cubic Sc2O3, Al interstitial
functional: DD-RSH-CAM
transition level ε(+1/+3) measured from the VBM: 5.52 eV
transition level ε(+1/+3) measured down from the CBM: 1.76 eV
transition level ε(0/+1) measured from the VBM: 5.63 eV
transition level ε(0/+1) measured down from the CBM: 1.66 eV
transition level ε(-1/0) measured from the VBM: 6.27 eV
transition level ε(-1/0) measured down from the CBM: 1.01 eV

AuGeSb in P3m1
functional: PET-OMat-S (machine-learned potential)
remark: doubtful: it relaxed to a cell whose proportions differ from the given one's by over 8%
G_Hill: 10.83 GPa
Hill Young's modulus E_H: 29.19 GPa
elastic tensor component C11: 44.74 GPa
elastic tensor component C12: 14.77 GPa
elastic tensor component C13: 36.40 GPa
elastic tensor component C33: 63.78 GPa

C8H2O4F4·2H2O in P2_1/c
functional: r²SCAN + spin-orbit coupling
hole-band spin splitting: 0.00 meV
α (VB spin splitting): 0.00 eV Å
conduction-band spin splitting: 0.00 meV
conduction band spin splitting parameter α_c: 0.00 eV Å

InCrSnCl6 in P312
functional: r²SCAN+U+rVV10
n-type DOS effective mass: 5.0 m_0
effective DOS N_c (T = 300 K): 2.8e+20 per cm³
energy separation to the next conduction band of the same spin: 0.05 eV
m_h: 1.7 m_0
density-of-states mass m_d* for holes: 1.9 m_0
effective density of states in the valence band at 300 K: 6.7e+19 per cm³

TlSe-type TlInS2 in I4/mcm
functional: r²SCAN+rVV10 shifted to the HSE06 gap
refractive index extrapolated to infinite wavelength: 2.70
high-frequency dielectric constant ε_∞: 7.27
RI at 589 nm: 2.95
static electronic birefringence: 0.141
birefringence value (Δn) at λ = 589 nm: 0.117
energy at which direct absorption first reaches 1 per micrometre: 2.78 eV
experimental value: TlInS2 (C2/c): refractive index 2.58 (at 1100 nm, in the basal plane, 300 K, reflection and transmission), electronic permittivity 6.55 (in the basal plane, 300 K, Wemple-DiDomenico fit to the visible and near-infrared index)

CaP4O11 in P2_1/c, (010)-oriented surface, O-terminated, with O, O, O, P and P beneath, from the bulk band edges
functional: HSE06
surface ionisation energy: 9.99 eV

Ca2PtAlO6 in P2_1/c, T/K = 300
functional: r2SCAN
remark: metallic, and in good metals electrons carry most of the heat; the lattice part leaves out scattering by electrons, so may be too high
single-grain lattice thermal conductivity κ_l (a axis, 100 nm grain): 4.8 W/m-K
grain-interior phonon thermal conductivity parallel to b at 100 nm grain size: 5.1 W/m-K
lattice thermal conductivity κ_L of an individual 100 nm crystallite along the c axis: 5.4 W/m-K

VAlB4 in Immm
functional: r2SCAN
NN B–B separation: 1.69 Å
shortest Al–B bond length: 2.34 Å
shortest V–B bond length: 2.35 Å

Li2Sn(OH)6 in P2_1/c, (001)-oriented surface, H-terminated, with O beneath
functional: r2SCAN
outward relaxation of surface H atoms relative to the slab center: 0.06 Å

LiBaCuSiTe4 in I-4, (110)-oriented surface
functional: r2SCAN
surface energy: 0.36 J m-2

BaNiGe3 in I4mm
functional: r2SCAN
optical dielectric constant (real part, 633 nm): 3.2
imaginary permittivity ε″ at 633 nm: 21

V3Sb2 in C2/m, 121Sb Mössbauer spectrum
functional: r2SCAN
average isomer shift relative to InSb: 1.44 mm/s

BeCdSi2P4 in I-4, H interstitial, in the growth regime where the defect forms most readily
functional: r²SCAN with HSE06 band edges
defect formation energy E^f for a mid-gap Fermi level: 1.63 eV

Sc2GeS4 in Pnma
functional: r2SCAN
r2SCAN gap without SOC: 1.37 eV

RuPdGa2 in Fm-3m, 99Ru Mössbauer parameters
functional: r2SCAN
Ru IS vs. Ru metal: -0.68 mm/s
electric quadrupole interaction parameter eQV_zz for ruthenium: 0.00 mm/s

VHf2NbC4 in Cmmm
functional: r²SCAN+SOC
density of states within about 0.2 eV of the Fermi energy: 0.392 states/eV per atom

Co5TeO8 in R-3m
functional: r²SCAN+U+rVV10
calculated minimum direct band gap: 0.99 eV

MgZnS2 in I-42d
functional: r²SCAN+rVV10
calculated E_g: 3.38 eV

Sr2Mg3In in R-3m
functional: r2SCAN
remark: metallic, and in good metals electrons carry most of the heat
K/G: 1.46
longitudinal sound velocity v_L: 4.20 km/s
transverse speed of sound: 2.51 km/s
mean sound velocity v_m: 2.78 km/s
Debye temperature: 266 K
minimum lattice thermal conductivity: 0.53 W/m-K

orthorhombic SiS2, electron carriers
functional: r²SCAN + spin-orbit coupling
thermopower at 600 K for a doping level of 1e+18 cm⁻³: -627 μV K⁻¹
thermopower at 600 K for a doping level of 1e+19 cm⁻³: -429 μV K⁻¹
thermopower at 600 K for a doping level of 1e+20 cm⁻³: -235 μV K⁻¹
thermopower at 600 K for a doping level of 1e+21 cm⁻³: -77 μV K⁻¹

CaPuTiO6 in P-31c
functional: r2SCAN
energy above the hull (EAH): 90 meV/atom
cohesive energy: 6.04 eV/atom
density: 5.83 g/cm³
ΔH_f (incl. SOC): -3.084 eV/atom

RuAgCu2 in P3m1, (11-20) surface, 5.3 Å film
functional: PBEsol
work function φ: 4.46 eV

tetragonal BaSrTi2O6(110) [perovskite (100)] on top of β-NaN3(01-12)
functional: r²SCAN+rVV10 with HSE06 band edges
valence band offset (BaSrTi2O6 relative to NaN3): -0.16 eV
conduction band offset (BaSrTi2O6 relative to NaN3): -2.09 eV

PtGe2 in Pa-3
functional: r2SCAN
formation energy: -0.23 eV/atom